{"compound": "LaAu2B2", "space_group": "I4/mmm", "method": "DFT (PBEsol)", "remark": "without LO-TO splitting", "top zone-centre optical mode [cm^-1]": 830}
{"compound": "rhombohedral lanthanum gallate", "space_group": "R-3c", "method": "GW (G0W0 from r2SCAN)", "calculated band-gap energy [eV]": 5.92, "expt.": "LaGaO3 (orthorhombic perovskite, Pnma): band gap 4.4 eV"}
{"compound": "ZrO2", "space_group": "C2/m", "method": "DFT (PBEsol)", "wavenumber of the lowest-lying optical phonon at the Brillouin zone centre (negative if imaginary) [cm^-1]": 95.46, "average ε_∞": 4.345, "direction-averaged n(0)": 2.084, "expt.": "ZrO2 (phase not stated): electronic permittivity 4.8 (refractive index squared), refractive index 2.19 (average index)"}
{"compound": "K2CSe3", "space_group": "C2/c", "method": "DFT (r2SCAN)", "atomic volume [Å³ per atom]": 30.7}
{"compound": "Ca2MgGaN3", "space_group": "Cm", "method": "DFT (r2SCAN)", "atomic volume [Å³ per atom]": 14.2}
{"compound": "nickel selenate", "space_group": "Cmcm", "method": "r2SCAN+U", "density [g/cm^3]": 4.77, "expt.": "density 4.808 g/cm³ (NiSO4 type, 298 K, X-ray density, X-ray powder diffraction)"}
{"compound": "Ti4B4CN", "space_group": "R-3m", "method": "DFT (r2SCAN)", "E_form [eV per atom]": -1.21}
{"compound": "VCo5Pt2", "space_group": "Amm2", "method": "DFT (r2SCAN)", "atomic volume [Å³ per atom]": 12.2}
{"compound": "Sc6RuSb2", "space_group": "P-62m", "method": "DFT (PBE)", "magnetic moment per atom [μB/atom]": 0.00}
{"compound": "2H-tungsten diselenide", "system": "-1.2% strain applied along the [0001] axis", "method": "PBE+D3(BJ)", "ε(0)": 13.6, "expt.": "unstrained WSe2 (P63/mmc): static permittivity 16 (in the basal plane)"}
{"compound": "MgNi2P2", "space_group": "I4/mmm", "method": "DFT (r2SCAN)", "atomic volume [Å³ per atom]": 13.1}
{"compound": "vanadium(III) oxyfluoride", "space_group": "Cm", "system": "transition: Curie", "method": "r2SCAN+U fit to orders, mean field", "mean-field Curie temperature from energy mapping [K]": 399}
{"compound": "Mn4RuPd3", "space_group": "I4/mmm", "system": "double counting: fixed, kelvin: 600", "method": "PBEsol+DMFT at 600 K with a fixed double counting, paramagnetic", "calculated paramagnetic-phase band gap from dynamical mean-field theory [eV]": 0.0, "largest long-lived local moment along one axis in paramagnetic DMFT [Bohr magnetons]": 3.8, "largest instantaneous local magnetic moment along one axis from DMFT [Bohr magnetons]": 3.94}
{"compound": "ZrFeSi", "space_group": "Pnma", "system": "ISPIN = 1", "method": "DFT (r2SCAN)", "bulk modulus [GPa]": 180}
{"compound": "GaSe with 10^18 magnesium dopant atoms per cubic centimetre, synthesized at 800 °C with the anion share set to 1", "method": "VASP (PBEsol)", "log₁₀ of the valence-band hole concentration in cm⁻³": 17.80}
{"compound": "Cd2SeBr2", "space_group": "P3m1", "method": "HSE06+D3", "magnetic moment per atom [μB/atom]": 0.00}
{"compound": "GaAs with 10^20.65 beryllium dopant atoms per cubic centimetre, synthesized at 900 °C with the anion share set to 0.7", "method": "HSE (33% exact exchange) defect energies in mass action", "remark": "in holes, at the solubility limit", "log₁₀(doping limit/cm⁻³)": 19.91}
{"compound": "scandium oxide", "space_group": "Immm", "method": "DFT (PBE)", "atomic volume [Å³ per atom]": 12.8, "expt.": "Sc2O3 (Ia-3): volume 11.92 Å³/atom (diffraction)"}
{"compound": "CsPtGe3", "space_group": "I4mm", "system": "(001) surface, another cut", "method": "r2SCAN+rVV10", "surface energy per unit area [J m⁻²]": 0.56}
{"compound": "Fe3SiO5", "space_group": "C2/m", "method": "r2SCAN+U", "remark": "the magnetic order is undecided", "largest atomic magnetic moment [Bohr magnetons]": 3.48, "μ_0M_s [T]": 0.00, "ferromagnetic stabilization energy relative to the lowest competing magnetic order [meV per magnetic atom]": -45}
{"compound": "NiSi2", "space_group": "Fm-3m", "method": "DFT (PBEsol)", "atomic volume [Å³ per atom]": 13.0, "expt.": "volume 13.17 Å³/atom (diffraction)"}
{"compound": "TaRhPt", "space_group": "Imm2", "method": "DFT (r2SCAN)", "bulk modulus [GPa]": 263}
{"compound": "triclinic silver dimolybdate", "method": "r2SCAN with independent particles and HSE06's gap", "high-frequency dielectric constant ε_∞ in the independent-particle approximation": 5.58, "constringence": 12.3, "polarization-dependent absorption edge shift [eV]": 0.19, "theoretical maximum solar cell efficiency for a film 500 nm thick [%]": 2.8, "α(589 nm) [per μm]": 0.00}
{"compound": "CaSi(OH)6", "space_group": "R3", "system": "compare: mixture", "method": "RPBE against the same mixture", "E_RPBE(compound) − E_RPBE(competing-phase mixture) [meV atom⁻¹]": 90}
{"compound": "CaBe2Sb2", "space_group": "P-3m1", "method": "DFT (PBEsol)", "remark": "doubtful: the gap is so narrow that the bands may be inverted", "electron effective mass [m_e]": 0.33}
{"compound": "EuIr3P", "space_group": "P4/nmm", "method": "DFT (r2SCAN)", "density [g/cm^3]": 14.89, "cohesive energy [eV per atom]": 6.08, "total density of states (TDOS) at E_F [per eV per atom]": 0.799}
{"compound": "Cs7Mn2F11", "space_group": "I4/mmm", "method": "r2SCAN+U", "E_form [eV per atom]": -2.96}
{"compound": "TlGaSe2", "space_group": "I4/mcm", "method": "DFT (PBEsol)", "calculated min. direct gap [eV]": 0.255}
{"compound": "CsLaHg2Zn2", "space_group": "P-3m1", "method": "DFT (r2SCAN)", "density [g/cm^3]": 7.18, "cohesive energy [eV per atom]": 1.71, "total density of states (TDOS) at E_F [per eV per atom]": 0.781}
{"compound": "K2Ti(BO3)2", "space_group": "R-3m", "method": "hybrid DFT (HSE06)", "remark": "without LO-TO splitting", "top zone-centre optical mode [cm^-1]": 1206}
{"compound": "cesium calcium hydride", "space_group": "Pm-3m", "method": "DFT (PBEsol)", "modulus of rigidity (Hill average) [GPa]": 20.73, "polycrystalline Young's modulus (Hill) [GPa]": 48.83, "stiffness matrix element C11 [GPa]": 54.47, "stiffness matrix element C12 [GPa]": 10.66, "stiffness matrix element C44 [GPa]": 19.98}
{"compound": "Ti2Fe3Ge2", "space_group": "R3m", "method": "DFT (PBE)", "magnetic moment per atom [μB/atom]": 0.25}